Sn₃Te₂Se in C2/c | HSE06 | calculated energy gap 0.00 eV
C8H20N2O4 in P-1 | r2SCAN+rVV10 | elastic constant C24 3.2 GPa | elastic constant C25 -2.1 GPa | elastic constant C26 -2.4 GPa | elastic constant C34 0.1 GPa | elastic constant C35 0.1 GPa | elastic constant C36 -0.1 GPa
HfSeS in R3m | vdW-DF-cx | interlayer slip barrier per unit area 2.73 meV/Å² | energy barrier for interlayer sliding at the more resistant gap if two exist 2.73 meV/Å²
zinc diphosphide (ZnP₂) in I4₁22 | PET-MAD-S 1.6 (machine-learned potential) | second-order elastic constant C44 50.24 GPa | νH 0.225
AuGa₅Te₈ in C2 | r2SCAN + SOC (remark: The undoped crystal's own electrons and holes change the coefficient by 10 μV/K or more up to 10¹⁸ per cm³ at 300 K, up to 10¹⁹ at 600 K and up to 10²⁰ at 900 K, and the second set's often at heavier doping and lower temperature too. Those values, of which some even have their sign reversed, hang on the gap, and on giving electrons and holes the same relaxation time. r2SCAN usually makes a gap too narrow. HSE06 gives these bands a gap of 0.44 eV) | undoped thermopower at 300 K with ∇T along the direction of best electrical conduction -130 μV/K | undoped thermopower at 600 K with ∇T along the direction of best electrical conduction -134 μV/K | undoped thermopower at 900 K with ∇T along the direction of best electrical conduction -118 μV/K | thermopower S at 300 K (undoped, direction of second-highest electrical conductivity) -89 μV/K | thermopower S at 600 K (undoped, direction of second-highest electrical conductivity) -41 μV/K | thermopower S at 900 K (undoped, direction of second-highest electrical conductivity) -43 μV/K
AgMo₂O₂(PO₄)(P₂O₇) in P2₁/c | r2SCAN+U | E_above_hull 0.0 meV/atom | density 3.98 g/cm³
Ag₂BiSbSe₄ in I-4m2 | r²SCAN | colour parameter L* 80 | a* (CIELAB colour) 2 | b* coordinate in CIELAB colour space -4 | chroma C* 4
Sc₂Au₄ZnAl in Pmma | r²SCAN | compression modulus 127 GPa
tin telluride (SnTe) in Pnma, nonmagnetic calculation | r2SCAN+rVV10 | cell volume per atom 31.8 Å³ per atom [experiment: SnTe (Fm-3m): volume 31.11 Å³/atom (diffraction)]
orthorhombic MnCoSi in Pnma | r²SCAN | logarithmic derivative of the magnetic moment with respect to volume 0.55 | bulk modulus (K) 162 GPa
La₄PtAl₁₂ in Im-3m | r²SCAN (remark: metallic, and in good metals electrons carry most of the heat) | ratio of bulk modulus to shear modulus 1.26 | longitudinal sound velocity 5.67 km/s | vt 3.52 km/s | average elastic wave velocity vm 3.88 km/s | θD 420 K | minimum phonon thermal conductivity 0.93 W/m·K
NbSi2 on InP(110) | r²SCAN | interfacial energy σ 1.48 J/m2